{"formula": "Cl2 Cu1", "sg": "P2_1/c", "xc": "LDA", "maximum local spin moment [Bohr magnetons]": 0.465, "experimental value": "Cl2 Cu1 (monoclinic layered, C2/m): ordered moment = 0.5 μB (for Cu, 2 K, neutron powder diffraction)"}
{"formula": "BaInSi", "sg": "Imma", "xc": "r2SCAN", "L* (CIELAB colour)": 70, "colour parameter a*": 0.00, "CIELAB yellow-blue coordinate b*": -1, "C*": 1}
{"formula": "InSbSe4", "sg": "P2/m", "case": "121Sb Mössbauer spectrum", "xc": "r²SCAN+rVV10", "δ(Sb) relative to InSb [mm/s]": 0.98, "e²qQ for Sb [mm/s]": 1.47, "Sb-site Vzz [×10²¹ V/m²]": -3.34, "EFG asymmetry parameter η at the Sb site": 0.08}
{"formula": "Co3 Hf2 Ni1", "sg": "R-3m", "xc": "r2SCAN", "net magnetization [T]": 0.46, "spin polarization P at the Fermi energy [%]": -33}
{"formula": "Ba3 Ir1 La1 O6", "sg": "R-3c", "xc": "r2SCAN", "wavenumber shift per unit pressure of the highest-lying mode [cm-1/GPa]": 4.9, "mode Grüneisen parameter γ of the highest optical phonon": 0.96, "lowest mode Grüneisen constant from 50 cm-1 upwards": 0.4, "K [GPa]": 103}
{"formula": "perovskite KCuF3", "sg": "I4/mcm", "xc": "PBEsol", "volume [A^3/atom]": 13.1, "experimental value": "volume = 13.48 Å³/atom (diffraction)"}
{"formula": "In2 S3", "sg": "Fddd", "case": "temperature: 300, bands: hse06, carriers: electrons, doping: 19", "xc": "phonons at Γ and the response to a field (r²SCAN)", "relative permittivity εr (static, AMSET input)": 24.6, "effective polar optical phonon energy [meV]": 30}
{"formula": "In6 Pt4 Sr1", "sg": "I-42m", "xc": "r2SCAN", "plasma energy ħω_p [eV]": 2.46, "root-mean-square Fermi velocity [×10⁵ m/s]": 3.47, "product of resistivity and mean free path [×10⁻¹⁶ Ω m²]": 30.6, "smallest principal plasma frequency [eV]": 2.37, "ωp,max [eV]": 2.63, "ρ0λ along the best axis [×10⁻¹⁶ Ω m²]": 27.4}